Ba3 Ga3 N5 [C2/c, no. 15] by r²SCAN → electronic dielectric constant 6.04, ionic dielectric constant 18.0, index of refraction (n) 2.46, birefringence Δn 0.098, reflectivity below the band gap 0.178, electronic polarisability 28.7 Å³ per formula unit
Na2HPO4·H2O [P-1, no. 2] by r²SCAN → electronic dielectric constant 2.27, ionic dielectric constant 3.40, index of refraction (n) 1.51, birefringence Δn 0.045, reflectivity below the band gap 0.041, electronic polarisability 7.77 Å³ per formula unit
Mg2 N3 V1 [C2/c, no. 15] by r²SCAN (remark: has imaginary modes) → electronic dielectric constant 7.78, index of refraction (n) 2.79, birefringence Δn 0.749, reflectivity below the band gap 0.223, electronic polarisability 11.1 Å³ per formula unit, ω_LO,max 873 1/cm
Ca2 Mg1 S3 [Immm, no. 71] by r²SCAN → electronic dielectric constant 4.74, ionic dielectric constant 16.3, index of refraction (n) 2.18, birefringence Δn 0.005, reflectivity below the band gap 0.137, electronic polarisability 16.9 Å³ per formula unit
LiAlTe2 [I-42d] by r²SCAN → electronic dielectric constant 5.60
MgFeF6 [P-1] by r²SCAN+U and HSE06 → electronic dielectric constant 2.57, ionic dielectric constant 3.81, index of refraction (n) 1.60, birefringence Δn 0.095, reflectivity below the band gap 0.054, electronic polarisability 7.87 Å³ per formula unit
Gd3Cu3Sb4 [I-43d] by HSE → electronic dielectric constant 21.1, index of refraction (n) 4.59, birefringence Δn 0.000, reflectivity below the band gap 0.412, electronic polarisability 46.2 Å³ per formula unit
Fe1 Ni2 O12 P3 Sr1 [Imma, no. 74] by r²SCAN+U and PBEsol+U → electronic dielectric constant 3.61, ionic dielectric constant 5.22, index of refraction (n) 1.90, birefringence Δn 0.052, reflectivity below the band gap 0.096, electronic polarisability 24.8 Å³ per formula unit
F7 Sm1 Sn1 [P21/c, no. 14] by r²SCAN → electronic dielectric constant 2.19, ionic dielectric constant 3.91, index of refraction (n) 1.48, birefringence Δn 0.006, reflectivity below the band gap 0.037, electronic polarisability 9.27 Å³ per formula unit
Cr1 Cs1 P2 S7 [C2, no. 5] by HSE → electronic dielectric constant 4.39, index of refraction (n) 2.10, birefringence Δn 0.463, reflectivity below the band gap 0.125, electronic polarisability 36.4 Å³ per formula unit
Bi2 S2 Se1 [Immm, no. 71] by r²SCAN and r²SCAN+rVV10 (remark: has imaginary modes) → electronic dielectric constant 14.7, index of refraction (n) 3.83, birefringence Δn 0.537, reflectivity below the band gap 0.344, electronic polarisability 28.8 Å³ per formula unit, ω_LO,max 263 1/cm
Ca2 Se3 Sn1 [P-3m1, no. 164] by HSE → electronic dielectric constant 7.14, index of refraction (n) 2.67, birefringence Δn 0.144, reflectivity below the band gap 0.207, electronic polarisability 25.4 Å³ per formula unit
(VO)2F4·3H2O [C2/c] by r²SCAN+U+rVV10 and HSE06 → electronic dielectric constant 2.50, ionic dielectric constant 3.15, index of refraction (n) 1.58, birefringence Δn 0.063, reflectivity below the band gap 0.051, electronic polarisability 12.4 Å³ per formula unit
Co1 O12 V5 [P1, no. 1] by r²SCAN+U and HSE06 → electronic dielectric constant 7.11, ionic dielectric constant 5.62, index of refraction (n) 2.67, birefringence Δn 0.613, reflectivity below the band gap 0.206, electronic polarisability 38.6 Å³ per formula unit
Mn1 O12 V5 [C2, no. 5] by r²SCAN+U and HSE06 → electronic dielectric constant 6.73, ionic dielectric constant 4.86, index of refraction (n) 2.59, birefringence Δn 0.465, reflectivity below the band gap 0.197, electronic polarisability 38.6 Å³ per formula unit
berndtite (SnS2) [P-3m1, no. 164] by r²SCAN0 → electronic dielectric constant 5.47 [experiment: electronic permittivity 7.6 (in the basal plane)]
ScNbSi2O8 [I-4m2] by r²SCAN → electronic dielectric constant 4.33, ionic dielectric constant 10.1, index of refraction (n) 2.08, birefringence Δn 0.065, reflectivity below the band gap 0.123, electronic polarisability 15.7 Å³ per formula unit
YCu7O12 [Im-3] by r²SCAN and PBEsol+U → electronic dielectric constant 40.1, ionic dielectric constant 7.62, index of refraction (n) 6.33, birefringence Δn 0.000, reflectivity below the band gap 0.529, electronic polarisability 41.8 Å³ per formula unit
Al1 As1 Ca1 O1 [P63mc, no. 186] by r²SCAN → electronic dielectric constant 5.79, ionic dielectric constant 5.76, index of refraction (n) 2.41, birefringence Δn 0.378, reflectivity below the band gap 0.170, electronic polarisability 10.9 Å³ per formula unit
Br7 Ge2 Tl3 [I4/mmm, no. 139] by r²SCAN and r²SCAN+rVV10 (remark: has imaginary modes) → electronic dielectric constant 7.21, index of refraction (n) 2.69, birefringence Δn 0.334, reflectivity below the band gap 0.209, electronic polarisability 63.2 Å³ per formula unit, ω_LO,max 177 1/cm
CrSb(PO4)2 [P21/m] by r²SCAN+U and HSE06 → electronic dielectric constant 3.43, ionic dielectric constant 8.13, index of refraction (n) 1.85, birefringence Δn 0.115, reflectivity below the band gap 0.089, electronic polarisability 16.2 Å³ per formula unit